{"formula": "scandium indium germanide (Sc5InGe2)", "sg": "No. 140", "xc": "r²SCAN", "electrons per atom (filled shells, Ge 4s)": 1.4, "band centre from the Fermi level (filled shells, Ge 4s) [eV]": -8.77, "electrons per atom (filled shells, Ge 4p)": 3.3, "band centre from the Fermi level (filled shells, Ge 4p) [eV]": -2.57}
{"formula": "pyrite-type OsSe2", "xc": "MS2", "formation energy [eV per atom]": -0.2, "experimental value": "formation enthalpy -136 kJ/mol (powder, 298 K, torsion effusion decomposition pressures)"}
{"formula": "rubidium gold mercury oxide (Rb8Au2HgO)", "sg": "No. 2", "xc": "r²SCAN", "states at the Fermi level [per eV per atom]": 0.35}
{"formula": "Sr2Au2BiSb", "sg": "P-6m2", "xc": "r2SCAN+rVV10", "interband ε2 (0.5 eV)": 6.5, "interband ε2 (0.75 eV)": 9.7, "interband ε2 (1 eV)": 10, "interband ε2 (1.25 eV)": 8.6, "interband ε2 (1.5 eV)": 7.3, "interband ε2 (2 eV)": 24}